DFT (r2SCAN) predicts that LiOsF6 (R-3, no. 148) (at 300 K) has a frequency below which heat is carried in 100 nm grains (50%) of 44 cm-1 and a frequency below which heat is carried in 100 nm grains (90%) of 230 cm-1. DFT (r2SCAN) gives PbLuCuSe2S (Pnma, no. 62) (temperature: 300) a mean lattice thermal conductivity with one isotope of each element at 300 K by the Boltzmann equation in r2SCAN of 0.57 W/(m K), a share of the heat-carrying phonons' scattering that is by four-phonon collisions at 300 K by the Boltzmann equation in r2SCAN of 23.0 % and a free path beyond which half of the heat is carried at 300 K by the Boltzmann equation in r2SCAN of 2.4 nm. DFT (r2SCAN) predicts that Ag5AuF6 (C2/m, no. 12) has an electrons per atom (filled shells, Ag 4d) of 9.9, a band centre from the valence band top (filled shells, Ag 4d) of -1.83 eV, an electrons per atom (filled shells, Au 5d) of 9.4, a band centre from the valence band top (filled shells, Au 5d) of -2.86 eV, an electrons per atom (filled shells, F 2p) of 5.7 and a band centre from the valence band top (filled shells, F 2p) of -4.30 eV. DFT (LDA) predicts that TiPtAg2 (P21/m, no. 11) (on the lattice of TiPtCo2) has a calculated band gap of 0.0 eV. r2SCAN+U predicts that NaVH3BP2O10 (C2/c, no. 15) has a bulk modulus of 64 GPa. a hybrid's calculation of manganese's light (HSE06 ΔSCF on r2SCAN+U's structure, scaled to measurement) gives CaTa3NbO11 (P6322, no. 182) an energy of Mn²⁺'s emission of 1.976 eV. r2SCAN+rVV10 gives KAlPo2 (I4/mcm, no. 140) a calculated least direct gap of 1.73 eV and a calculated band gap with spin-orbit coupling of 1.08 eV. hybrid DFT (HSE06) gives CoAlIrO6 (P-31c) a sizes of the largest moments within atomic spheres (Co) of 3.12 μB, a sizes of the largest moments within atomic spheres (Ir) of 1.08 μB and a sizes of the largest moments within atomic spheres (O) of 0.25 μB.